Calculated properties

At the PET-OMat-S (machine-learned potential) level, LaAgNiZn (space group #160) shows a volume of 20.6 Å³ per atom.

At the HSE level, the (110) surface of K2CdCr2O8·2H2O (space group P-1) (ending in O over O and H, from the bulk band edges) shows a surface EA of 3.93 eV.

At the LDA level, SrZrN2 (space group R-3m) shows a volume of 13.9 Å³ per atom.

According to r²SCAN, BaZnGa2Ge (space group Imm2) has a bulk modulus B0 of 56 GPa.

According to r²SCAN, Nb3Sb (space group #223) (uniaxially strained by -1% along [001]) has a calculated Eg of 0.00 eV. When unstrained Nb3Sb (A15, Pm-3n) is measured, the band gap is 0 eV (a metal, no gap).

According to r²SCAN, tin(IV) fluoride (SnF4) (space group #88) has an elastic shear modulus of 28.1 GPa, a tensile modulus of 74.2 GPa, a Poisson ratio (ν) of 0.32, a calculated density of 5.50 g/cm^3, a K of 64.4 GPa and a universal anisotropy index A^U of 2.2. Experimentally, SnF4 (I4/mmm) has a density of 4.78 g/cm³ (292 K).

At the GGA-PBEsol level, Nb4Mo (space group #87) shows a lowest optical phonon frequency at Γ (imaginary shown as negative) of 167.8 cm⁻¹, a phonon contribution to the basal-plane electrical resistivity at room temperature of 15.01 uOhm cm, a phonon resistivity ρph parallel to c at room temperature of 11.95 uOhm cm, a λe-ph of 0.825 and a mean free path of electrons at room temperature of 4.499 nm.

According to r²SCAN+SOC, holes in Hg3BeTe4 (space group #121) (remark: The undoped crystal's own electrons and holes change the coefficient by 10 μV/K or more up to 10¹⁹ per cm³ at 600 K and up to 10¹⁹ at 900 K, and the second set's often at heavier doping and lower temperature too. Those values, of which some even have their sign reversed, hang on the gap, and on giving electrons and holes the same relaxation time. r2SCAN usually makes a gap too narrow. HSE06 gives these bands a gap of 0.60 eV) has a Seebeck coefficient S at room temperature and doping concentration 1e+18 cm⁻³ of 386 μV K⁻¹, a Seebeck coefficient S at room temperature and doping concentration 1e+19 cm⁻³ of 223 μV K⁻¹, a Seebeck coefficient S at room temperature and doping concentration 1e+20 cm⁻³ of 95 μV K⁻¹ and a Seebeck coefficient S at room temperature and doping concentration 1e+21 cm⁻³ of 27 μV K⁻¹.

At the r²SCAN level, Sc2Pt2Al3Si (space group #8) shows a σ_abs/V for a small spherical nanoparticle in water at λ = 400–700 nm of 15 μm²/μm³ and a σ_abs/V for a small spherical nanoparticle in water at λ = 700–1350 nm of 4.6 μm²/μm³.

At the r²SCAN level, SrLaCu4 (space group Pmmm) shows a number of electrons in occupied 5d states per La atom of 2.4, a centroid of the occupied La 5d PDOS (EF = 0) of -2.31 eV, a number of electrons in occupied 4f states per La atom of 0.2, a centroid of the occupied La 4f PDOS (EF = 0) of -1.94 eV, a number of electrons in occupied 3d states per Cu atom of 9.8 and a centroid of the occupied Cu 3d PDOS (EF = 0) of -3.10 eV.

According to r²SCAN, Ba2CuTeO6 (space group #139) has a volume of 13.6 Å³ per atom. Experimentally, Ba2CuTeO6 (I4/m) has a volume of 13.50 Å³/atom (diffraction).

At the r²SCAN level, Mn5Al8 (space group #217) shows a bulk modulus B0 of 105 GPa.

At the LDA level, a sheet of LuOBr (remark: doubtful: it includes the strain energy of another functional's geometry) shows a formation energy of -3.20 eV/atom.

At the HSE level, the Al_Zn–V_Zn complex in IGZO (InGaZnO4) (space group #10) (ordered arrangement of the alloy atoms) (remark: the host may rearrange around Al_Zn–v_Zn(+2); a lower state of Al_Zn–v_Zn(+2) may be missing) shows a (2+/1−) defect level above the top of the valence band of 0.94 eV and a (2+/1−) defect level below the bottom of the conduction band of 2.05 eV.

According to r²SCAN, Sc6PSe3S2 (space group #12) has a C11 of 162 GPa, a C12 of 52.1 GPa, a C13 of 61.6 GPa, a C22 of 160 GPa, a C23 of 64.1 GPa and a C33 of 155 GPa.

According to GGA-PBEsol, CsRbCuAuCl6 (space group I-4m2) has an energy at which optical absorption first reaches 10 per micrometre of 0.400 eV, a RI at 589 nm of 1.232, a RI at 193 nm of 2.125 and an Im(ñ) at 193 nm of 0.356.